Calculated properties

We ran r2SCAN meta-GGA on As3KO12Sn2 (space group #167) and found that its V_zz at the As nucleus is -0.97 ×10²¹ V/m², its quadrupole asymmetry parameter for arsenic is 0.08, its magnitude of the As quadrupole coupling constant is 7.32 MHz and its frequency of the uppermost As NQR line is 3.66 MHz. When Be2MgS3 (space group #119) is calculated with HSE06 hybrid DFT, the calculated band gap E_g is 4.09 eV. When MoWAl (space group Fmm2) is calculated with MACE-MPA-0 (machine-learned potential), the lowest zone-centre optic mode frequency (negative when imaginary) is 92.31 cm⁻¹. When Ag2Br8PbPu (space group #2) is calculated with r2SCAN+U, the distance to the convex hull is 29 meV/atom and the ρ_calc is 5.39 g/cm^3. We ran r2SCAN meta-GGA on an Y2In/ZnO(0001) Schottky contact and found that its specific interfacial energy is -7.22 J/m2. We ran r2SCAN meta-GGA on Ba2H2O3 (space group #12) and found that its bulk modulus is 58 GPa. When Au6Mg5Pt (space group #71) is calculated with r2SCAN meta-GGA, the imaginary part of the interband dielectric function at 0.5 eV is 106, the imaginary part of the interband dielectric function at 0.75 eV is 65, the imaginary part of the interband dielectric function at 1 eV is 50, the imaginary part of the interband dielectric function at 1.25 eV is 29, the imaginary part of the interband dielectric function at 1.5 eV is 20 and the imaginary part of the interband dielectric function at 2 eV is 14. We ran r2SCAN+rVV10 on a ZrS2(0001)/V2MoO8(010) stack and found that its work of separation is 0.27 J/m2, its shortest interatomic distance across the interface is 3.04 Å and its interfacial dipole energy is -0.26 eV. We ran r2SCAN meta-GGA on Lu3CuO6 (space group P-1) and found that its distance to the convex hull is 25 meV/atom, its crystal binding energy relative to isolated atoms is 6.44 eV atom⁻¹ and its ρ_calc is 9.33 g/cm^3. We ran r2SCAN shifted to the HSE06 gap on La3O8Pu (space group #63) and found that its E_onset (direct absorption, α = 1/μm) is 3.15 eV, its calculated excess of the optical onset over the energy gap is 0.12 eV, its E_onset (direct absorption, α = 10/μm) is 3.45 eV, its direct absorption coefficient at 589 nm is 0.00 per μm and its ideal solar cell efficiency for a 0.5 μm thick absorber with direct absorption only is 3.1 %. We ran r2SCAN meta-GGA on γ′-AlNi3 (space group #221) (temperature: 300 K) (remark: metallic, and in good metals electrons carry most of the heat; the lattice part leaves out scattering by electrons, so may be too high) and found that its lattice thermal conductivity κ_L is 20 W/(m·K), its lattice thermal conductivity κ_l in the absence of isotopic disorder is 22 W/(m·K), its polycrystalline lattice thermal conductivity (100 nm grain size) is 15 W/(m·K), its lattice contribution to the thermal diffusivity is 6.0 mm²/s, its constant-volume heat capacity is 3.39 MJ/(m³ K) and its heat-capacity-weighted anharmonic phonon linewidth as a percentage of frequency is 0.97. When it is measured, the thermal conductivity is 28.85 W/(m K) (L1_2). When 1T-S2Sn is calculated with Boltzmann equation in r2SCAN+rVV10, the coherence fraction κ_C/(κ_P + κ_C) at room temperature from r2SCAN BTE calculations is 0.75 %, the anisotropy factor κ_lat(max)/κ_lat(min) at room temperature from the BTE with the r2SCAN meta-GGA is 6.95, the lattice thermal conductivity along the least conductive direction at room temperature (BTE, r2SCAN) is 2.32 W/(m·K), the average frequency-normalised phonon linewidth at room temperature (Boltzmann transport, r2SCAN) is 1.90 % and the BTE-calculated mean phonon thermal conductivity κ_ph at room temperature using the r²SCAN functional is 11.54 W/(m·K). As measured, S2Sn (P-3m1) has a thermal conductivity of 3.45 W/(m K) (nanostructure, 16 nm, in the basal plane, 295 K, microfabricated thermoelectric measurement platform). When amorphous B58Si32P10 oxide is calculated with r2SCAN with HSE06's shift (remark: a learned potential made the glass), the calculated optical band gap (Tauc) is 7.767 eV and the n(633 nm) is 1.482. We ran r2SCAN meta-GGA on BiKO5Ra2 (space group #71) and found that its calculated E_g^dir is 1.80 eV and its calculated band-gap energy (incl. SOC) is 1.80 eV. When Hf-site Ta complexed with Zr-site La in HfO4Zr (space group #7) (atomically ordered alloy) is calculated with PBE0, the E_b ((La_Zr–Ta_Hf)^{+} formed from La_Zr^{0} + Ta_Hf^{+}, positive means attraction) is 0.17 eV, the E_b ((La_Zr–Ta_Hf)^{0} formed from La_Zr^{-} + Ta_Hf^{+}, positive means attraction) is 0.32 eV and the E_b ((La_Zr–Ta_Hf)^{-} formed from La_Zr^{-} + Ta_Hf^{0}, positive means attraction) is 0.18 eV. We ran r2SCAN+D4 on FeSb2O4 (space group P42/mbc) and found that its ΔH_f is -1.42 eV atom⁻¹. We ran r2SCAN meta-GGA on HfMg2Zr4 (space group #65) and found that its cell volume per atom is 23.5 Å³/atom. We ran r2SCAN+U on ZrTiF6 (space group R-3m) and found that its average self-force constant of Zr is 465 N/m, its average self-force constant of Ti is 220 N/m and its average self-force constant of F is 113 N/m. When Sc4ZrN5 (space group Immm) is calculated with r2SCAN meta-GGA, the calculated band gap E_g is 0.00 eV. We ran r2SCAN+rVV10 with HSE06 band edges on a film of InSb(100) on InGaSb2(001) [zincblende (100)], fit 4 (remark: not checked against measurements) and found that its VBM of InSb relative to InGaSb2 is -0.10 eV and its CBM of InSb relative to InGaSb2 is -0.13 eV. When Hf2W3Si4 (space group P21/c) is calculated with r2SCAN meta-GGA, the D(E_F) is 0.51 per eV per atom. We ran DFT (PBEsol) on Pb6S2SeTe3 (space group #12) and found that its lowest zone-centre optic mode frequency (negative when imaginary) is 35.61 cm⁻¹, its strong-absorption onset (α = 10 μm⁻¹) is 1.230 eV, its reflectivity at 589 nm is 67.15 %, its refractive index n (λ = 589 nm) is 6.161, its extinction coefficient k at 589 nm is 4.872 and its refractive index n (λ = 193 nm) is 1.311. When Ta4Cr3WN4 (space group I4mm) is calculated with DFT (PBEsol), the cell volume per atom is 11.2 Å³/atom. When AgInMgTi (space group #99) is calculated with SG4 (remark: without LO-TO splitting), the highest optical phonon frequency at Γ is 223 cm⁻¹.